According to r2SCAN meta-GGA, ErNiIn (space group P-62m) has an E above hull of 6 meV/atom, a D(EF) of 0.83 per eV per atom, an unenhanced Sommerfeld coefficient γ of 5.88 mJ/(mol K²) and a density ρ of 9.72 g/cm³.
At the r²SCAN+rVV10 level, Nb2PdSe4S2 (space group C2/m) shows an E above hull of 4 meV/atom, an atomisation energy per atom of 4.75 eV atom⁻¹, a D(EF) of 0.16 per eV per atom, an unenhanced Sommerfeld coefficient γ of 3.42 mJ/(mol K²) and a density ρ of 5.86 g/cm³.
According to r²SCAN+rVV10, orthorhombic InAlSe3 (space group #36) has an isochoric heat capacity CV at T = 50 K of 43.5 J/(mol K), an isochoric heat capacity CV at T = 100 K of 80.0 J/(mol K), an isochoric heat capacity CV at T = 200 K of 107.5 J/(mol K), an isochoric heat capacity CV at T = 298 K of 116.0 J/(mol K), an isochoric heat capacity CV at T = 600 K of 122.5 J/(mol K) and an isochoric heat capacity CV at T = 1000 K of 124.0 J/(mol K).
According to PBEsol+DMFT, hexagonal FeGe has a linear specific heat coefficient γ of 51.42 mJ/(mol K²). As measured, FeGe (P213) has a Sommerfeld coefficient of 10.6 mJ/(mol K²) (at low temperatures, from the heat capacity, on single crystals).
According to r2SCAN meta-GGA, tetragonal Mg2Ir5SnB2 (space group #127) has an E above hull of 0.0 meV/atom, an atomisation energy per atom of 5.95 eV atom⁻¹, a D(EF) of 0.13 per eV per atom, an unenhanced Sommerfeld coefficient γ of 3.0 mJ/(mol K²), a density ρ of 13.92 g/cm³ and a ΔHf (incl. SOC) of -0.455 eV atom⁻¹.
According to r2SCAN meta-GGA, monoclinic Sc4SbTe2Se (space group #10) has an E above hull of 60 meV/atom, an atomisation energy per atom of 4.60 eV atom⁻¹, a D(EF) of 0.56 per eV per atom, an unenhanced Sommerfeld coefficient γ of 10.48 mJ/(mol K²), a density ρ of 5.45 g/cm³ and a ΔHf (incl. SOC) of -1.376 eV atom⁻¹.
At the PBEsol+DMFT level, orthorhombic BaNi2Ge2 (space group #69) shows a linear specific heat coefficient γ of 7.810 mJ/(mol K²).
According to r²SCAN+rVV10, hexagonal CaLaTe2 (space group #194) has an E above hull of 44 meV/atom, an atomisation energy per atom of 4.70 eV atom⁻¹, a D(EF) of 0.12 per eV per atom, an unenhanced Sommerfeld coefficient γ of 1.12 mJ/(mol K²), a density ρ of 5.48 g/cm³ and a ΔHf (incl. SOC) of -1.833 eV atom⁻¹.
At the r²SCAN+rVV10 level, amorphous Zr58Hf27La15 oxynitride with 28% N (remark: a learned potential made the glass) shows a S_vib at T = 300 K of 2.47 k_B per atom and a vibrational zero-point energy of 65.4 meV/atom.
At the r2SCAN meta-GGA level, orthorhombic CuAg2Zn6 (space group #65) shows an E above hull of 76 meV/atom, an atomisation energy per atom of 2.05 eV atom⁻¹, a D(EF) of 0.25 per eV per atom, an unenhanced Sommerfeld coefficient γ of 5.40 mJ/(mol K²) and a density ρ of 8.27 g/cm³.
At the PBEsol+DMFT level, tetragonal YNi5Al2 (space group #139) shows a linear specific heat coefficient γ of 8.976 mJ/(mol K²).
At the r²SCAN+U level, La2CoFeO6 (space group R-3) shows a vib. entropy (50 K) of 14 J/(mol K), a vib. entropy (100 K) of 53 J/(mol K), a vib. entropy (200 K) of 138 J/(mol K), a vib. entropy (298 K) of 211 J/(mol K), a vib. entropy (600 K) of 364 J/(mol K) and a vib. entropy (1000 K) of 487 J/(mol K).
According to r²SCAN+U, triclinic LuV2O6 (space group #2) has a vib. entropy (50 K) of 9.9 J/(mol K), a vib. entropy (100 K) of 38.7 J/(mol K), a vib. entropy (200 K) of 105.3 J/(mol K), a vib. entropy (298 K) of 163.8 J/(mol K), a vib. entropy (600 K) of 295.2 J/(mol K) and a vib. entropy (1000 K) of 403.2 J/(mol K).
According to r2SCAN meta-GGA, orthorhombic La5Ni6 (space group #65) has an E above hull of 9 meV/atom, an atomisation energy per atom of 4.58 eV atom⁻¹, a D(EF) of 0.88 per eV per atom, an unenhanced Sommerfeld coefficient γ of 22.8 mJ/(mol K²) and a density ρ of 7.26 g/cm³.
According to r²SCAN+rVV10, HgCdS2 (space group I-42d) has a vib. entropy (50 K) of 38.8 J/(mol K), a vib. entropy (100 K) of 74.0 J/(mol K), a vib. entropy (200 K) of 126.4 J/(mol K), a vib. entropy (298 K) of 162.4 J/(mol K), a vib. entropy (600 K) of 229.6 J/(mol K) and a vib. entropy (1000 K) of 280.0 J/(mol K).
According to r2SCAN meta-GGA, orthorhombic KIn3 (space group #63) has an E above hull of 27 meV/atom, an atomisation energy per atom of 2.24 eV atom⁻¹, a D(EF) of 0.31 per eV per atom, an unenhanced Sommerfeld coefficient γ of 2.88 mJ/(mol K²) and a density ρ of 5.37 g/cm³.